First-principles data

PBE0 run on α-quartz germanium dioxide, complex formed by a germanium vacancy and a phosphorus substitutional on germanium (V_Ge–P_Ge) (remark: the host may rearrange around P_Ge–v_Ge(+1); the host may rearrange around P_Ge–v_Ge(0); P_Ge–v_Ge can rearrange into a lower defect) finished: ε(+/0) − Ev = 3.34 eV
r²SCAN run on Rh5Sn3 (Pbam) finished: optical absorption per unit volume of a small spherical particle in water between 400 and 700 nm = 17 μm²/μm³, optical absorption per unit volume of a small spherical particle in water between 700 and 1350 nm = 3.2 μm²/μm³
r²SCAN+rVV10 run on monoclinic PdSiTe3 (C2/m, No. 12) finished: C11 = 31.0 GPa, C12 = 11.4 GPa, C13 = 12.9 GPa, C22 = 104 GPa, C23 = 15.3 GPa, C33 = 24.9 GPa
r²SCAN+rVV10 run on monoclinic SnAgLaSe3 (P21/m, No. 11) finished: silver 4d occupation number per atom = 9.8, normalized first moment of the occupied Ag 4d projected density of states about the VBM = -4.13 eV, lanthanum 5d occupation number per atom = 1.8, lanthanum 4f occupation number per atom = 0.2, normalized first moment of the occupied La 4f projected density of states about the VBM = -1.66 eV, tin 5s occupation number per atom = 1.9
r²SCAN run on L12 GaFe3(110) surface (Pm-3m, No. 221), outermost layer a half layer of Fe, subsurface FeGa finished: work function Φ = 4.1 eV
r²SCAN+rVV10 run on monoclinic PtOsLa4Br2 (P2/m, No. 10) finished: mean net atomic charge of La from Bader analysis = 1.41 e, mean net atomic charge of Os from Bader analysis = -2.05 e, mean net atomic charge of Pt from Bader analysis = -1.90 e, mean net atomic charge of Br from Bader analysis = -0.85 e
r²SCAN+rVV10 run on monoclinic C10H10N4O4S2 (P21/c, No. 14) finished: E_hull = 183 meV per atom, cohesive energy of the solid = 4.89 eV atom⁻¹, calculated density = 1.82 g/cm^3
r²SCAN+U run on Ni2Fe3V(PO4)6 (R3) finished: mean net atomic charge of Ni from Bader analysis = 1.47 e, mean net atomic charge of Fe from Bader analysis = 2.07 e, mean net atomic charge of V from Bader analysis = 2.45 e, mean net atomic charge of P from Bader analysis = 3.90 e, mean net atomic charge of O from Bader analysis = -1.46 e
r²SCAN run on monoclinic SnCaK4Se2Te2 (Pm, No. 6) finished: lowest zone-center optical phonon frequency (negative if imaginary) = 28.25 cm⁻¹, mean high-frequency relative permittivity = 4.159, mean long-wavelength refractive index = 2.039
r²SCAN run on tetragonal AcOBr (actinium oxybromide) (P4/nmm, No. 129) finished: volume per atom = 24 Å3/atom; vs observed: volume 22.62 Å³/atom (diffraction)
r²SCAN run on tetragonal Mo5B3 (I4/mcm, No. 140) finished: formation energy = -0.4 eV atom⁻¹
r²SCAN run on orthorhombic Au5Mg6Ge (Cmmm, No. 65) finished: volume per atom = 18 Å3/atom
r²SCAN+rVV10 run on R-3 CrGeTe3(0001) on Fd-3m Si(111) finished: minimum atom–atom distance between film and substrate = 3.26 angstrom
r²SCAN run on monoclinic CuCaGe2O6 (C2/c, No. 15) finished: magnetic moment per atom = 0.1 μB/atom
r²SCAN, for the best-conducting or the mean polarisation run on monoclinic MoVCaSrO6 (P21, No. 4), wavelength: 633, thickness: 10 (remark: above a zero of ε1 at 0.29 eV that is too damped to count) finished: energy of the first plasmon for the polarisation of highest conductivity or averaged over polarisations = 2.00 eV
r²SCAN run on Nb3Te0.5Sn0.5 (Pm-3n, No. 223), disordered solid solution finished: volume per atom = 18 Å3/atom